DFT results

Formula & Symmetry & System & Theory & Remark & Sommerfeld coefficient γ [mJ/(mol K²)] & experiment \\
\hline
FeGe2 & I4/mcm & +1.6% biaxial strain in the (110) plane & PBEsol+DMFT & - & 34.02 & - \\
ordered Ta$_{0.5}$Nb$_{0.5}$S$_{2}$ & R3m & periodic 1/1 multilayer & PBEsol+DMFT & - & 4.344 & - \\
Ag$_{2}$Co$_{3}$ & I4/mmm & - & PBEsol+DMFT & - & 100.40 & - \\
Ni$_{7}$CuN$_{2}$ & P4/mmm & - & PBEsol+DMFT & - & 50.42 & - \\
Ti$_{4}$Ta$_{4}$W$_{3}$ & C2/m & - & PBEsol+DMFT & - & 27.67 & - \\
ZrTiNi & P4/nmm & - & PBEsol+DMFT & - & 11.043 & - \\
BaCoIn$_{3}$ & Pm-3m & same cell size and shape as BaRuIn$_{3}$ & PBEsol+DMFT & - & 8.440 & - \\
Mn$_{3}$Cu & Pmmn & uniaxially strained by -2.25% along [001], zero transverse strain & PBEsol+DMFT & - & 19.924 & - \\
Cu3Au-type Ni$_{3}$In & - & - & PBEsol+DMFT & - & 26.556 & Ni3In (P63/mmc): Sommerfeld coefficient 51.6 mJ/(mol K²) (with the phonons' share taken from Ni₃Sn, at a low temperature, from the heat capacity, on a sintered polycrystal) \\
VS2 & R-3m & +0.8% biaxial strain in the (0001) plane & PBEsol+DMFT & - & 9.150 & - \\
TaRhCu$_{2}$ & I-4m2 & - & PBEsol+DMFT & - & 5.852 & - \\
Fe$_{3}$PdC & Pm-3m & - & PBEsol+DMFT & - & 95.30 & - \\
MoN & P63/mmc & -0.5% uniaxial strain along [0001] & PBEsol+DMFT & - & 1.864 & - \\
Ni2Se3 & R-3 & on the lattice of V2Se3 & PBEsol+DMFT & - & 9.840 & - \\
Ta$_{5}$Nb$_{2}$ & I4/mmm & under biaxial strain of -1.5% in the (001) plane & PBEsol+DMFT & - & 24.052 & - \\
Co$_{3}$NiO$_{8}$ & R-3m & - & PBEsol+DMFT & - & 54.90 & - \\
Ir$_{5}$Co$_{7}$ & P3m1 & - & PBEsol+DMFT & not the ground state & 138.5 & - \\
3R-NbSe2 & R3m & - & PBEsol+DMFT & - & 7.938 & NbSe2 (P63/mmc): Sommerfeld coefficient 20.49 mJ/(mol K²) \\
FePbGe & Ima2 & on the lattice of FeSnPb & PBEsol+DMFT & - & 73.08 & - \\
Ir$_{8}$Rh$_{2}$Co & C2/m & - & PBEsol+DMFT & - & 35.87 & - \\
Hf$_{6}$Fe$_{2}$CoN$_{6}$ & Fmmm & - & PBEsol+DMFT & - & 19.56 & - \\
Hf2Co6B & Fm-3m & (111) surface, 12.9 Å film & PBEsol+DMFT & - & 48.357 & - \\
Co$_{2}$Ag$_{3}$Ir$_{3}$ & Amm2 & same cell size and shape as Co$_{2}$Ag$_{3}$Cu$_{3}$ & PBEsol+DMFT & - & 45.856 & - \\
NiAgCu$_{3}$ & Cm & - & PBEsol+DMFT & - & 9.750 & - \\